First-principles data

crystal; space group; functional; result; expt.
ZnZr3; Pm-3n, cubic; DFT-r2SCAN; "E above hull 37 meV/atom; E_coh 4.76 eV per atom; DOS at EF 0.93 per eV per atom; unrenormalized Sommerfeld coefficient γ0 8.72 mJ/(mol K²); ρ 6.82 g/cm3"; -
GaIr2Ba2; C2/c, monoclinic; DFT-r2SCAN; "E above hull 75 meV/atom; E_coh 4.63 eV per atom; DOS at EF 0.45 per eV per atom; unrenormalized Sommerfeld coefficient γ0 5.35 mJ/(mol K²); ρ 9.65 g/cm3; E_form (SOC) -0.373 eV per atom"; -
Ni7Ge2Si; I4/mmm; DFT-r2SCAN; "E above hull 90 meV/atom; E_coh 4.75 eV per atom; DOS at EF 0.44 per eV per atom; unrenormalized Sommerfeld coefficient γ0 10.3 mJ/(mol K²); ρ 8.06 g/cm3"; -
Mg5Zn6; Cmmm; DFT-r2SCAN; "E above hull 39 meV/atom; E_coh 1.68 eV per atom; DOS at EF 0.25 per eV per atom; unrenormalized Sommerfeld coefficient γ0 6.5 mJ/(mol K²); ρ 4.45 g/cm3"; -
Ba4Si23; Pm-3n; DFT-r2SCAN; "E above hull 71 meV/atom; E_coh 4.41 eV per atom; DOS at EF 0.58 per eV per atom; unrenormalized Sommerfeld coefficient γ0 37.0 mJ/(mol K²); ρ 3.58 g/cm3"; Sommerfeld coefficient = 61.8 mJ/(mol K²) (from 1.5 to 5 K, from the normal-state specific heat, on a polycrystal)
AgPtSb6; C2/m, monoclinic; r2SCAN+rVV10; "E above hull 120 meV/atom; E_coh 3.34 eV per atom; DOS at EF 0.43 per eV per atom; unrenormalized Sommerfeld coefficient γ0 8.00 mJ/(mol K²); ρ 7.73 g/cm3; E_form (SOC) -0.070 eV per atom"; -
Ga2Zn2Au3; C2/m, monoclinic; DFT-r2SCAN; "E above hull 59 meV/atom; E_coh 2.87 eV per atom; DOS at EF 0.30 per eV per atom; unrenormalized Sommerfeld coefficient γ0 4.90 mJ/(mol K²); ρ 11.85 g/cm3; E_form (SOC) -0.185 eV per atom"; -
Nb2CuTe4; P3m1, trigonal; r2SCAN+rVV10; "E above hull 49 meV/atom; E_coh 4.38 eV per atom; DOS at EF 0.48 per eV per atom; unrenormalized Sommerfeld coefficient γ0 7.91 mJ/(mol K²); ρ 7.23 g/cm3; E_form (SOC) -0.413 eV per atom"; -
Sn3TeSe3; P21/m, monoclinic; r2SCAN+rVV10; "E above hull 78 meV/atom; E_coh 3.33 eV per atom; DOS at EF 0.31 per eV per atom; unrenormalized Sommerfeld coefficient γ0 5.11 mJ/(mol K²); ρ 5.80 g/cm3; E_form (SOC) -0.325 eV per atom"; -
Co2TiSc3; Cmcm, orthorhombic; DFT-r2SCAN; "E above hull 117 meV/atom; E_coh 4.50 eV per atom; DOS at EF 0.66 per eV per atom; unrenormalized Sommerfeld coefficient γ0 9.30 mJ/(mol K²); ρ 4.71 g/cm3"; -
BiSc4PTe2; P2/m, monoclinic; DFT-r2SCAN; "E above hull 71 meV/atom; E_coh 4.58 eV per atom; DOS at EF 0.52 per eV per atom; unrenormalized Sommerfeld coefficient γ0 9.84 mJ/(mol K²); ρ 5.79 g/cm3; E_form (SOC) -1.283 eV per atom"; -
Ca2AlGe3; Pnma; DFT-r2SCAN; "E above hull 21 meV/atom; E_coh 3.80 eV per atom; DOS at EF 0.18 per eV per atom; unrenormalized Sommerfeld coefficient γ0 2.58 mJ/(mol K²); ρ 3.94 g/cm3"; -